Calculations on Li₂Ba₂SrCaSi₂N₆ (space group C2/c) with r2SCAN+U ΔSCF, scaled to measurement yield an estimated lowest 4f→5d absorption energy of Ce³⁺ of 1.41 eV. With r2SCAN+U ΔSCF, scaled to measurement, we obtain for Rb₂GdThO₃N (space group Pm) an estimated lowest 4f→5d absorption energy of Ce³⁺ of 2.14 eV. Calculations on Cs₂RbLuH₆ (space group Fm3̄m) with PBEsol ΔSCF, scaled to measurement yield an estimated lowest 4f→5d absorption energy of Ce³⁺ of 2.23 eV.